Crystal, Space group, System, Functional, Volume [Å³/atom], observed
ZnIn4Sb5, I-4, -, r2SCAN+rVV10, 33, -
PtSSe, P-3m1, P-3m1 order with 12% unlike pairs, PBE+D3(BJ), 18, -
CaCd3, Pm-3m, -, DFT-r2SCAN, 25, -
AlB2-type yttrium diboride, -, under 4 GPa pressure, DFT-PBE, 12, YB2 (P6/mmm) at ambient pressure: volume 12.12 Å³/atom (diffraction)